Within DD-RSH-CAM, Ga_i in 2H-GaSb (remark: further charges may be stable) is found to have a (+/0) donor level above the valence band of 0.76 eV and a (+/0) donor level below the conduction band of 0.00 eV.
GaBP2 (P3m1, no. 156) was studied in HSE06, where its a equals 3.505 angstrom, its lattice parameter c equals 11.85 angstrom, its calculated density equals 3.753 g/cm3, its average distance from each atom to its closest neighbor equals 2.100 angstrom, its shortest P–neighbor distance in the first coordination shell equals 1.975 angstrom and its longest center-to-vertex distance in the P coordination polyhedron equals 2.351 angstrom.
Hf2TiIr3 (Immm, no. 71) was studied in r2SCAN, where its elastic tensor component C44 equals 106 GPa, its elastic tensor component C55 equals 51.0 GPa and its elastic tensor component C66 equals 118 GPa.
Cs2YScSe4 (P-3m1) was studied in r2SCAN+rVV10, where its hull distance equals 8 meV/atom, its cohesive energy per atom equals 4.56 eV/atom and its calculated density equals 4.90 g/cm3.
FrSb (P2_12_12_1, no. 19) was studied in r2SCAN+rVV10, where its formation energy equals -0.56 eV/atom.
Within r2SCAN, Ti2Fe3Ge2 (R3m, no. 160) is found to have an ε_2 at 3 eV excluding the intraband (Drude) term of 20 and an ε_2 at 5 eV excluding the intraband (Drude) term of 11.
LaAgAs2 (Pbcm, no. 57) was studied in HSE06, where its computed bandgap energy equals 0.00 eV. Experimentally, LaAgAs2 (Pbcm) has a band gap of 0 eV (a metal, no gap).
a tetragonal InGaAs2 (100) [zincblende (110)]/orthorhombic Sc2S3 (001) stack was studied in r2SCAN+rVV10, where its work of separation equals 0.45 J m⁻², its smallest cross-interface atomic separation equals 2.76 angstrom and its interface dipole potential equals 0.21 eV.
Within r2SCAN + spin-orbit coupling, FeCo2AuN (P4/mmm, no. 123) is found to have a μ_orb of N (spins ∥ a) of 0.003 μB.
Li3PdNp2S6 (C2/m, no. 12) was studied in r2SCAN shifted to the HSE06 gap, where its index of refraction at 589 nm along a principal axis tilted 40° from a equals 2.32, its refractive index at 589 nm in a direction 46° from the b axis equals 2.62 and its index of refraction at 589 nm for light polarized 46° from the c-axis equals 2.65.
N_i in In2AlN3 (Cmc2_1, no. 36) was studied in r2SCAN with HSE06 band edges, where its unpaired-spin count for q = +2 equals 1, its unpaired-spin count for q = +1 equals 2 and its unpaired-spin count for q = 0 equals 1.
Within r2SCAN+SOC, W_Ti in L12 TiRh3 (1 in 8) is found to have an average DOS within approximately ±0.4 eV of the Fermi level of 0.759 states/eV per atom.
the Ni3ZnB2 (100) surface (C2/m, no. 12) (terminated by Ni over B) was studied in r2SCAN, where its direction-averaged surface stress (tensile positive) equals 2.6 N/m.
CaVSi2O6 (C2/c, no. 15) was studied in r2SCAN+U, where its highest magnetic moment on any atom equals 2.23 μB, its volume magnetization μ_0M equals 0.00 T and its energy of the lowest non-ferromagnetic order relative to the ferromagnetic state equals -71 meV per magnetic atom.
Within PET-MAD-S 1.6 (machine-learned potential), PbMgS2 (I-42d, no. 122) is found to have a lowest optical phonon frequency at Γ (imaginary shown as negative) of 46.17 cm⁻¹.
monolayer GaSe on Ti2CCl2 was studied in r2SCAN+rVV10, where its unrelaxed work of adhesion equals 0.223 J m⁻², its vertical distance between the monolayer and the surface equals 3.491 angstrom, its contact work function equals 4.629 eV and its shift of the vacuum level caused by the 2D overlayer equals 0.047 eV.
Within HSE06, the (111) surface of C8H4N4O2Pb (C2221) (ending in H over 2 N, from the bulk band edges) is found to have a surface electron affinity χ of 2.57 eV.
Within HSE06, Cs2KMn2Cl7 (I4/mmm, no. 139) is found to have a computed bandgap energy of 5.46 eV.
Within r2SCAN + spin-orbit coupling, zinc-blende HgSe (F-43m, no. 216) (remark: The undoped crystal's own electrons and holes change the coefficient by 10 μV/K or more up to 10¹⁹ per cm³ at 300 K, up to 10²⁰ at 600 K and up to 10²⁰ at 900 K, and the second set's often at heavier doping and lower temperature too. Those values, of which some even have their sign reversed, hang on the overlap, and on giving electrons and holes the same relaxation time. r2SCAN can close a real gap. HSE06 gives these bands no gap) is found to have an intrinsic Seebeck coefficient at 300 K with DOS scattering of -97 μV/K, an intrinsic Seebeck coefficient at 600 K with DOS scattering of -86 μV/K and an intrinsic Seebeck coefficient at 900 K with DOS scattering of -76 μV/K.
Within r2SCAN+rVV10, melt-quenched amorphous Ti-Zr-O (cation ratio Ti:Zr = 68:32) (remark: a learned potential made the glass) is found to have a Cahill-Watson-Pohl minimum thermal conductivity at T = 300 K of 1.1 W/(m·K), a high-temperature minimum thermal conductivity (Cahill model) of 1.4 W/(m·K), a compressional wave velocity of 6.24 km/s and a shear wave speed of 3.23 km/s.
Within r2SCAN+rVV10, Tl3SbS4 (P-1, no. 2) is found to have a mean Bader basin volume V_Bader of Tl of 29.1 Å^3, a mean Bader basin volume V_Bader of Sb of 18.1 Å^3 and a mean Bader basin volume V_Bader of S of 28.7 Å^3.
Within r2SCAN + spin-orbit coupling, La2Ga4O9 (Pbam) is found to have an energy separation of the spin-split valence bands of 0.00 meV, a linear spin-splitting coefficient for holes of 0.00 eV Å, a spin splitting of the conduction band of 0.00 meV and a spin-splitting strength α in the conduction band of 0.00 eV Å.
Within HSE06, Y3Ni2Au (P4/mmm, no. 123) is found to have an elastic modulus C33 of 152.0 GPa, an elastic modulus C44 of 28.27 GPa, a Poisson's ratio (Hill) of 0.334, a longitudinal acoustic velocity (polycrystalline average) of 4.092 km/s, a polycrystalline transverse sound velocity of 2.045 km/s and a Debye temperature derived from elastic moduli of 249.2 K.
V6O5F19 (Cm, no. 8) was studied in r2SCAN+U+rVV10, where its mean atoms-in-molecules (AIM) charge on V equals 2.49 e, its mean atoms-in-molecules (AIM) charge on O equals -0.78 e and its mean atoms-in-molecules (AIM) charge on F equals -0.58 e.